| compound | symmetry | theory | result | lab value |
|---|---|---|---|---|
| copper aluminum telluride (CuAlTe₂) | No. 122 | first-order quasi-harmonic phonons in HSE06 (with r2SCAN's k-mesh correction) | Reuss bulk modulus B_R at room temperature (HSE06) 50.3 GPa; mean linear thermal expansion coefficient from 300 to 1000 K calculated with HSE06 10.3 10⁻⁶/K; mean linear thermal expansivity α_V/3 at room temperature from HSE06 9.7 10⁻⁶/K; thermodynamic Grüneisen parameter at room temperature calculated with the HSE06 hybrid functional 1.07; heat capacity at constant pressure at 300 K by HSE06 94.8 J/(mol K); HSE06 thermal pressure coefficient at room temperature 1.51 MPa/K | linear thermal expansion coefficient 9.13 10⁻⁶/K (chalcopyrite, powder, 298 K, average over directions, (2a+c)/3, X-ray diffraction) |
| YbBr2 | Pbcn | first-order quasi-harmonic phonons in HSE06 (with r2SCAN's k-mesh correction) | Reuss bulk modulus B_R at room temperature (HSE06) 22.5 GPa; mean linear thermal expansion coefficient from 300 to 1000 K calculated with HSE06 16.1 10⁻⁶/K; mean linear thermal expansivity α_V/3 at room temperature from HSE06 15.8 10⁻⁶/K; thermodynamic Grüneisen parameter at room temperature calculated with the HSE06 hybrid functional 0.94; heat capacity at constant pressure at 300 K by HSE06 74.7 J/(mol K); HSE06 thermal pressure coefficient at room temperature 1.12 MPa/K | - |
| La₃AlO₆ | No. 36 | first-order quasi-harmonic phonons in HSE06 (with r2SCAN's k-mesh correction) | Reuss bulk modulus B_R at room temperature (HSE06) 113.1 GPa; mean linear thermal expansion coefficient from 300 to 1000 K calculated with HSE06 10.9 10⁻⁶/K; mean linear thermal expansivity α_V/3 at room temperature from HSE06 9.9 10⁻⁶/K; thermodynamic Grüneisen parameter at room temperature calculated with the HSE06 hybrid functional 1.63; heat capacity at constant pressure at 300 K by HSE06 203 J/(mol K); HSE06 thermal pressure coefficient at room temperature 3.48 MPa/K | - |
| Ba3SiO5 | I4/mcm | first-order quasi-harmonic phonons in HSE06 (with r2SCAN's k-mesh correction) | Reuss bulk modulus B_R at room temperature (HSE06) 72.9 GPa; mean linear thermal expansivity α_V/3 at room temperature from HSE06 23.0 10⁻⁶/K; thermodynamic Grüneisen parameter at room temperature calculated with the HSE06 hybrid functional 2.70; heat capacity at constant pressure at 300 K by HSE06 190.8 J/(mol K); HSE06 thermal pressure coefficient at room temperature 5.38 MPa/K; vibrationally corrected HSE06 volume V at room temperature 17.05 A^3/atom | volume 16.62 Å³/atom (diffraction) |
| Mg4P6N12Te | P63mc | first-order quasi-harmonic phonons in HSE06 (with r2SCAN's k-mesh correction) | Reuss bulk modulus B_R at room temperature (HSE06) 149.5 GPa; mean linear thermal expansion coefficient from 300 to 1000 K calculated with HSE06 3.1 10⁻⁶/K; mean linear thermal expansivity α_V/3 at room temperature from HSE06 1.5 10⁻⁶/K; thermodynamic Grüneisen parameter at room temperature calculated with the HSE06 hybrid functional 0.39; heat capacity at constant pressure at 300 K by HSE06 347 J/(mol K); HSE06 thermal pressure coefficient at room temperature 0.69 MPa/K | - |
| MgHfO3 | R3c | first-order quasi-harmonic phonons in HSE06 (with r2SCAN's k-mesh correction) | Reuss bulk modulus B_R at room temperature (HSE06) 166.5 GPa; mean linear thermal expansion coefficient from 300 to 1000 K calculated with HSE06 9.06 10⁻⁶/K; mean linear thermal expansivity α_V/3 at room temperature from HSE06 7.5 10⁻⁶/K; thermodynamic Grüneisen parameter at room temperature calculated with the HSE06 hybrid functional 1.37; heat capacity at constant pressure at 300 K by HSE06 96.0 J/(mol K); HSE06 thermal pressure coefficient at room temperature 3.78 MPa/K | - |